{"formula": "CaRu2SiGe", "sg": "I4mm", "xc": "DFT-r2SCAN", "volume per atom [Å3/atom]": 17.5}
{"formula": "Ca3 Cd1 Ru2 Zn6", "sg": "R3m", "xc": "DFT-PBEsol", "volume per atom [Å3/atom]": 17.5}
{"formula": "B4 Hf1 V1", "sg": "Pmma", "case": "2/2 superlattice", "xc": "PET-OMat-S (machine-learned potential)", "volume per atom [Å3/atom]": 9.0}
{"formula": "Yb2H3Br", "sg": "P-3m1", "xc": "DFT-r2SCAN", "volume per atom [Å3/atom]": 13.9}
{"formula": "magnesium metatitanate (MgTiO3)", "sg": "Cmc21", "xc": "DFT-r2SCAN", "volume per atom [Å3/atom]": 10.3, "lab value": "MgTiO3 (R-3): volume = 10.25 Å³/atom (diffraction)"}
{"formula": "Al1 B2 Ni2", "sg": "P2/m", "xc": "DFT-r2SCAN", "volume per atom [Å3/atom]": 9.1}
{"formula": "α-beryllium bromide", "xc": "r²SCAN+rVV10", "volume per atom [Å3/atom]": 26.2, "lab value": "volume = 26.77 Å³/atom (diffraction)"}
{"formula": "gallium(III) bromide (GaBr3)", "sg": "P21/c", "xc": "LAK", "volume per atom [Å3/atom]": 32.9, "lab value": "volume = 32.76 Å³/atom (diffraction)"}
{"formula": "vanadium aluminum carbide (V2AlC)", "sg": "R-3m", "xc": "DFT-r2SCAN", "volume per atom [Å3/atom]": 12.1}
{"formula": "Ca2 Nb1 O6 Y1", "sg": "Pc", "xc": "DFT-r2SCAN", "volume per atom [Å3/atom]": 13.0}
{"formula": "La3 Si3 Zn1", "sg": "Cmcm", "xc": "DFT-r2SCAN", "volume per atom [Å3/atom]": 24.2}
{"formula": "Ba2 Bi1 Nb1 O6", "sg": "C2/m", "xc": "SCAN+rVV10", "volume per atom [Å3/atom]": 15.6}
{"formula": "Cs1 Ga3 I8", "sg": "C2/m", "xc": "r²SCAN+rVV10", "volume per atom [Å3/atom]": 45.2}
{"formula": "Tl3Bi3USe8", "sg": "R-3m", "xc": "r²SCAN+rVV10", "volume per atom [Å3/atom]": 31.1}
{"formula": "Ag1 In1 Pt2", "sg": "P4/mmm", "xc": "DFT (LDA)", "volume per atom [Å3/atom]": 16.0}
{"formula": "Ag1 Ba2 Cd2 Cu1 S5", "sg": "Cm", "xc": "r²SCAN+D4", "volume per atom [Å3/atom]": 23.4}
{"formula": "CoPt2Cu", "sg": "Pmmm", "xc": "DFT-r2SCAN", "volume per atom [Å3/atom]": 13.5}
{"formula": "C16H11BrO", "sg": "P21/c", "case": "at 2 GPa", "xc": "HSE06+D3", "volume per atom [Å3/atom]": 9.3, "lab value": "C16H11BrO (P21/c) at ambient pressure: volume = 10.64 Å³/atom (153 K, diffraction)"}
{"formula": "Cr0.75Nb2.25B4", "sg": "Immm", "case": "random mixed crystal", "xc": "DFT-r2SCAN", "volume per atom [Å3/atom]": 10.0}
{"formula": "Bi1 Na3 S6 Tm2", "sg": "C2/m", "xc": "DFT-r2SCAN", "volume per atom [Å3/atom]": 22.6}
{"formula": "ScGa2Ge", "sg": "P4/mmm", "xc": "DFT-r2SCAN", "volume per atom [Å3/atom]": 17.4}
{"formula": "Ba5 La3 O15 Ta1 Zn3", "sg": "P63mc", "xc": "DFT-r2SCAN", "volume per atom [Å3/atom]": 15.9}
{"formula": "Ge1 Ir1 O3", "sg": "P-1", "xc": "DFT-r2SCAN", "volume per atom [Å3/atom]": 10.4}
{"formula": "sulfurous dichloride (SOCl2)", "sg": "P21/m", "xc": "r²SCAN+D3(BJ)", "volume per atom [Å3/atom]": 24.3}